At the r2SCAN meta-GGA level, rhombohedral ZnAlAsS (R3m, rhombohedral) shows a bulk modulus K of 74 GPa.

According to r2SCAN meta-GGA, cubic Sr2Ca6Ir intermetallic (Fm-3m, cubic) has a bulk modulus K of 17 GPa.

According to r2SCAN meta-GGA, rhombohedral bismuth nickel indium oxide (BiNi2InO6) (R3, rhombohedral) has a bulk modulus K of 164 GPa.

At the DFT (PBEsol) level, tetragonal Zr8MgAl intermetallic (P4/m, tetragonal) shows a bulk modulus K of 91 GPa.

According to r2SCAN meta-GGA, orthorhombic Ca3RhIn intermetallic (Fmmm, orthorhombic) has a bulk modulus K of 40 GPa.

At the MACE-MPA-0 (machine-learned potential) level, rhombohedral Cd6S5O (R3, rhombohedral) shows a bulk modulus K of 58 GPa.

According to r²SCAN+rVV10, triclinic C6H8Cu2I2N2 (P-1, triclinic) has a bulk modulus K of 16 GPa.

According to r2SCAN meta-GGA, Ir3Cu (R-3m) has a bulk modulus K of 312 GPa.

According to r2SCAN meta-GGA, tetragonal CaSc3Ga4 intermetallic (P4/mmm, tetragonal) has a bulk modulus K of 71 GPa.

According to r²SCAN+U, orthorhombic magnesium chromium oxide (MgCr2O4) (Cmcm, orthorhombic) has a bulk modulus K of 202 GPa. In the lab, it shows a bulk modulus of 185.4 GPa (with its pressure derivative fixed at 4, by x-ray diffraction under pressure).

At the r2SCAN meta-GGA level, tetragonal strontium platinum silicide (SrPtSi3) (I4mm, tetragonal) shows a bulk modulus K of 106 GPa.

According to r2SCAN meta-GGA, monoclinic Ca2Pt2Bi intermetallic (C2/c, monoclinic) has a bulk modulus K of 74 GPa.

At the r2SCAN meta-GGA level, ScZr9Al2 (P4/mmm) shows a bulk modulus K of 94 GPa.

According to r²SCAN+rVV10, Gd(NO3)(OH)2 (P21) has a bulk modulus K of 59 GPa.

At the r²SCAN+rVV10 level, triclinic C10H6CrO5 (P-1, triclinic) shows a bulk modulus K of 13 GPa.

At the r2SCAN meta-GGA level, cubic LaAg4In intermetallic (F-43m, cubic) shows a bulk modulus K of 83 GPa.

According to r²SCAN+U, monoclinic manganese titanium oxide (Mn2TiO5) (Cc, monoclinic) has a bulk modulus K of 182 GPa.

At the SevenNet-0 (machine-learned potential) level, tetragonal ZnY2GeN4 (I-42m, tetragonal) shows a bulk modulus K of 112 GPa.

According to r2SCAN meta-GGA, rhombohedral CuCNTe (R3m, rhombohedral) has a bulk modulus K of 40 GPa.

According to r2SCAN meta-GGA, TaZn5 (Cmmm) has a bulk modulus K of 123 GPa.

At the r2SCAN meta-GGA level, ZrTaC (Pmmn) shows a bulk modulus K of 175 GPa.

At the r2SCAN meta-GGA level, tetragonal Co2PtSn intermetallic (I-4m2, tetragonal) shows a bulk modulus K of 153 GPa.

According to r2SCAN meta-GGA, triclinic barium lanthanum bismuth sulfide (Ba5La19Bi3S29) (P1, triclinic) has a bulk modulus K of 61 GPa.

At the PET-OMat-S (machine-learned potential) level, tetragonal FeCo4In5 intermetallic (P4/mmm, tetragonal) shows a bulk modulus K of 103 GPa.

At the DFT (PBEsol) level, rhombohedral strontium molybdenum fluoride (SrMoF6) (R-3, rhombohedral) shows a bulk modulus K of 43 GPa.

At the r2SCAN meta-GGA level, hexagonal NbMnGa intermetallic (P63/mmc, hexagonal) (remark: doubtful) shows a bulk modulus K of 133 GPa.

At the r2SCAN meta-GGA level, monoclinic Ag2CdSiTe3S (Cm, monoclinic) shows a bulk modulus K of 46 GPa.

According to r²SCAN+rVV10, orthorhombic Hg3Se2S (Cmc21, orthorhombic) has a bulk modulus K of 55 GPa.

According to r2SCAN meta-GGA, LaNiRh2B (P4/mmm) has a bulk modulus K of 167 GPa.

According to r²SCAN+rVV10, K6NbAs3O (P213) has a bulk modulus K of 22 GPa.

According to r2SCAN meta-GGA, hcp Fe (P63/mmc, hexagonal) has a bulk modulus K of 321 GPa. Experimentally, Fe (bcc, Im-3m) has a bulk modulus of 168 GPa.

According to r²SCAN+rVV10, monoclinic Ba2P2Se6 (P21/c, monoclinic) has a bulk modulus K of 29 GPa.